What is the electron affinity of radon (Rn)? It is zero or negative, since the atom doesn't bind an extra electron. The electron affinity of thorium (Th) is 59 kJ/mol. The element uranium (U) has an electron affinity of 30 kJ/mol.